{"compound": "Cu", "space_group": "Fm-3m", "method": "EAM (force field)", "bulk modulus B [GPa]": 139, "lab value": "bulk modulus 137 GPa (fcc, 298 K)"}
{"compound": "YAu6In", "space_group": "Pmm2", "method": "DFT (PBE)", "bulk modulus B [GPa]": 106}
{"compound": "RbAlSi", "space_group": "P6_3/mmc", "method": "r2SCAN+rVV10", "bulk modulus B [GPa]": 36}
{"compound": "HgCdS2", "space_group": "P-4m2", "method": "DFT (r2SCAN)", "bulk modulus B [GPa]": 59}
{"compound": "tetragonal BaNi2As2", "space_group": "I4/mmm", "method": "DFT (r2SCAN)", "bulk modulus B [GPa]": 71}
{"compound": "CeTaN3", "space_group": "Pnma", "method": "DFT (PBE)", "bulk modulus B [GPa]": 228}
{"compound": "Ti3O4F4", "space_group": "C2", "method": "r2SCAN+rVV10", "bulk modulus B [GPa]": 85}
{"compound": "GdCr2", "space_group": "C2", "method": "r2SCAN+rVV10", "bulk modulus B [GPa]": 59}
{"compound": "Ti5InC4", "space_group": "R-3m", "method": "DFT (r2SCAN)", "bulk modulus B [GPa]": 187}
{"compound": "ZrRuSi3", "space_group": "I4mm", "method": "DFT (r2SCAN)", "bulk modulus B [GPa]": 144}
{"compound": "MoN", "space_group": "P-6m2", "system": "nonmagnetic calculation", "method": "DFT (r2SCAN)", "bulk modulus B [GPa]": 366, "lab value": "MoN (P63mc): bulk modulus 360 GPa (polycrystal, ultrasonic velocities)"}
{"compound": "YScNi2Bi2", "space_group": "P-4m2", "method": "DFT (PBEsol)", "bulk modulus B [GPa]": 94}
{"compound": "Pr3Mg3CuAg2", "space_group": "P-62m", "method": "DFT (PBE)", "bulk modulus B [GPa]": 51}
{"compound": "RhOF", "space_group": "P2_1/c", "method": "DFT (r2SCAN)", "bulk modulus B [GPa]": 173}
{"compound": "beta-PbF2", "method": "DFT (PBEsol)", "bulk modulus B [GPa]": 77, "lab value": "bulk modulus 61.07 GPa (fluorite, single crystal, 300 K, adiabatic, ultrasonic pulse)"}
{"compound": "MgRuSi", "space_group": "Pnma", "method": "DFT (r2SCAN)", "bulk modulus B [GPa]": 145}
{"compound": "rock-salt LiCl", "space_group": "Fm-3m", "method": "DFT (PBEsol)", "bulk modulus B [GPa]": 35, "lab value": "bulk modulus 31.53 GPa (rock salt, single crystal, from stiffness constants)"}
{"compound": "Co2O3", "space_group": "Fddd", "method": "r2SCAN+U", "bulk modulus B [GPa]": 193}
{"compound": "Ti3InN4", "space_group": "Pm-3m", "method": "GFN1-xTB (tight binding)", "bulk modulus B [GPa]": 235}
{"compound": "La2Fe2N5", "space_group": "P4/mmm", "method": "DFT (r2SCAN)", "bulk modulus B [GPa]": 170}
{"compound": "Al2AsSb", "space_group": "P-4m2", "method": "DFT (r2SCAN)", "bulk modulus B [GPa]": 64}
{"compound": "BaMg4Si3", "space_group": "P4/mmm", "method": "DFT (PBE)", "bulk modulus B [GPa]": 52}
{"compound": "NbTi3N4", "space_group": "P4/mmm", "method": "GFN1-xTB (tight binding)", "bulk modulus B [GPa]": 249}
{"compound": "K2TaSbO6", "space_group": "Fm-3m", "method": "DFT (PBE)", "bulk modulus B [GPa]": 166}